{"compound": "Ga3 P2 Sb1", "space_group": "I-4m2", "system": "+2.4% (001) biaxial strain, out-of-plane dimension fixed", "experiment": "Ga3 P2 Sb1 (alloy, F-43m): band gap = 1.65 eV (film)", "method": "r2SCAN", "calculated band gap [eV]": 0.7}
{"compound": "Fe2 Ni9 Pt1", "space_group": "Cmmm", "system": "-1.5% uniaxial deformation along [001]", "method": "EAM (force field)", "energy relative to the unstrained cell [meV/atom]": 0.808, "uniaxial stress, positive in tension [GPa]": -1.487}
{"compound": "B2 YAg", "method": "BLYP", "density of states within about 0.2 eV of the Fermi level [states/eV per atom]": 0.683, "mean Fermi velocity [10⁵ m/s]": 5.261, "Drude plasma energy (mean over directions) [eV]": 4.631, "resistivity times mean free path, ρλ (mean over directions) [10⁻¹⁶ Ω m²]": 13.33}
{"compound": "Al3 Cu1 Ti1", "space_group": "I4mm", "method": "PBEsol", "density [g/cm³]": 4.340, "mean distance to the nearest neighbour [Å]": 2.642, "lattice constant a [Å]": 2.901, "lattice constant c [Å]": 17.49, "mean distance from the Ti site to its 12 nearest neighbours [Å]": 2.817}
{"compound": "HfAu2Zn3", "space_group": "P6/mmm", "method": "r2SCAN", "interband ε2 (3 eV)": 13, "interband ε2 (5 eV)": 8.9}
{"compound": "C5 Pb1 Si4", "space_group": "I-4", "method": "mBJ", "remark": "doubtful", "mean electron effective mass [electron masses]": 0.37}
{"compound": "MgZnBeS3", "space_group": "Pmn21", "method": "r2SCAN+rVV10", "density [g/cm³]": 3.15, "energy above competing phases [meV/atom]": 54, "cohesive energy [eV/atom]": 4.02}
{"compound": "O6 Sn2 Zr1", "space_group": "P-31m", "system": "for T = 300 K", "method": "r2SCAN", "lattice thermal conductivity within one 100 nm grain (a) [W/(m K)]": 9.7, "lattice thermal conductivity within one 100 nm grain (b) [W/(m K)]": 9.7, "lattice thermal conductivity within one 100 nm grain (c) [W/(m K)]": 9.0}
{"compound": "Al1 Cu2 Pt2 Ti2 Zn1", "space_group": "P-4m2", "method": "r2SCAN", "plasma frequency [eV]": 3.14, "rms Fermi velocity [×10⁵ m/s]": 2.78, "resistivity times mean free path [×10⁻¹⁶ Ω m²]": 14.8, "lowest plasma frequency [eV]": 3.13, "highest plasma frequency [eV]": 3.15, "resistivity times mean free path along best axis [×10⁻¹⁶ Ω m²]": 14.6}
{"compound": "Ag4 Hg1 S7 Si2", "space_group": "Cc", "method": "r2SCAN shifted to the HSE06 gap", "refractive index at long wavelengths": 2.47, "electronic permittivity": 6.12, "refractive index at 589 nm": 2.67, "birefringence at long wavelengths": 0.101, "birefringence at 589 nm": 0.143, "onset of direct absorption at 1 per μm [eV]": 2.46}
{"compound": "A15 V3Pt", "space_group": "Pm-3n", "system": "+2.4% biaxial strain in the (001) plane, other dimensions held", "experiment": "unstrained V3Pt (Pm-3n): band gap = 0 eV (a metal, no gap)", "method": "MS-PBEl", "calculated band gap [eV]": 0.0}
{"compound": "Ge1 Pd1 Pt2", "space_group": "Fmmm", "method": "r2SCAN", "colour CIELAB (L*)": 82, "colour CIELAB (a*)": 2, "colour CIELAB (b*)": 2, "colour CIELAB (C*)": 3}
{"compound": "Ni2 Sc4 Zn5", "space_group": "P2/m", "method": "r2SCAN", "formation energy [eV per atom]": -0.4}
{"compound": "C6H6NO5P", "space_group": "Fdd2", "method": "r2SCAN+rVV10", "electron mass (along c) [m_e]": 2.5, "electron mass (along a) [m_e]": 22}
{"compound": "Bi2 Cu2 O4 S1 Se1 Sn1", "space_group": "Cmcm", "method": "MACE-MPA-0 (machine-learned potential)", "formation energy [eV per atom]": -0.9}
{"compound": "C14H22N2Sn", "space_group": "Cmcm", "method": "r2SCAN+rVV10", "calculated least direct gap [eV]": 2.50, "calculated band gap with spin-orbit coupling [eV]": 1.99}
{"compound": "In1 Ti1 Zr6", "space_group": "P4/mmm", "method": "r2SCAN", "volume [Å³ per atom]": 22}
{"compound": "tetragonal As2O5", "system": "point defect F_O, lattice site 4a (0.44 0.44 0), host decomposition products as atomic reservoirs", "method": "r2SCAN with HSE06 band edges", "remark": "further charges may be stable", "formation energy with Fermi level in mid gap [eV]": -0.17}
{"compound": "Hg2 Pb2 S5 Sn1", "space_group": "R3m", "method": "SevenNet-l3i5 (machine-learned potential)", "remark": "without LO-TO splitting", "highest zone-center phonon frequency [cm⁻¹]": 240}
{"compound": "ordered CaPd2Sn0.5Si1.5", "space_group": "P-4m2", "method": "r2SCAN", "unscreened plasma energy of free electrons [eV]": 5.14, "least unscreened plasma energy over polarisations [eV]": 3.22, "lowest plasmon [eV]": 14.32, "plasmonic quality −ε1/ε2 at 633 nm": 1.0, "sunlight absorbed by an opaque piece [%]": 32, "daylight through a 10 nm film [%]": 39}
{"compound": "Ba1 Ir2", "space_group": "P4332", "system": "point defect Cu_Ir, sublattice concentration 1/16", "method": "r2SCAN", "lattice constant a [Å]": 6.741, "mean distance from the doped site to its 3 nearest neighbours [Å]": 2.466, "change in volume per atom [%]": -0.167}
{"compound": "Cu1 La1 S3 Sr1", "space_group": "Pnma", "method": "HSE06", "net magnetic moment [μB per atom]": 0.0}
{"compound": "ordered Sn0.75Si0.25STe", "space_group": "P1", "method": "HSE06+D3(BJ)", "onset of strong absorption (10 per μm) [eV]": 2.366, "reflectance at 589 nm [%]": 27.18, "refractive index at 589 nm": 3.174, "extinction coefficient at 589 nm": 0.110, "refractive index at 193 nm": 2.106, "extinction coefficient at 193 nm": 1.814}
{"compound": "Hg2Sb2O7", "space_group": "Fd-3m", "system": "at 600 K", "method": "r2SCAN", "median free path (heat carriers) [nm]": 22, "median speed (heat carriers) [km/s]": 2.5, "median lifetime (heat carriers) [ps]": 11}
{"compound": "Ba1 Sb3", "space_group": "C2/m", "method": "HSE06 with spin–orbit coupling", "undoped Seebeck coefficient with scattering by density of states (300 K) [μV/K]": 20, "undoped Seebeck coefficient with scattering by density of states (600 K) [μV/K]": 30, "undoped Seebeck coefficient with scattering by density of states (900 K) [μV/K]": 32}
{"compound": "ordered Hf0.5Zr0.5SnS4", "space_group": "Cm", "method": "vdW-DF3-opt1", "formation energy [eV per atom]": -1.1}
{"compound": "Co1 La4 O8", "space_group": "Cmmm", "method": "r2SCAN+U", "formation energy [eV per atom]": -3.1}
{"compound": "V5As4", "space_group": "I4/m", "method": "r2SCAN", "hydrostatic bulk modulus [GPa]": 90.6}
{"compound": "junction between InxGa1−xAs (x = 0.625) and In0.6875Ga0.3125As0.75Sb0.25, coherently strained to (001)-oriented GaSb", "method": "HSE06 with spin–orbit coupling", "electron barrier from the first layer into the second [eV]": 0.054, "hole barrier from the first layer into the second [eV]": -0.123, "calculated first layer's gap [eV]": 0.168, "calculated second layer's gap [eV]": 0.098}
{"compound": "Ca1 O5 Se2", "space_group": "Pbca", "system": "point defect O_i", "method": "r2SCAN with HSE06 band edges", "unpaired electrons (charge +1)": 1, "unpaired electrons (charge 0)": 0.00, "unpaired electrons (charge -1)": 1, "unpaired electrons (charge -2)": 0.00}
{"compound": "CaLaAg2", "space_group": "P4/mmm", "method": "r2SCAN", "states at the Fermi level per eV per atom of its element (Ca 3d)": 0.59, "states at the Fermi level per eV per atom of its element (La 5d)": 1.38, "states at the Fermi level per eV per atom of its element (La 4f)": 0.16, "states at the Fermi level per eV per atom of its element (Ag 4d)": 0.060}
{"compound": "Al2 As1 Y5", "space_group": "I4/mcm", "method": "r2SCAN", "formation energy [eV per atom]": -0.6}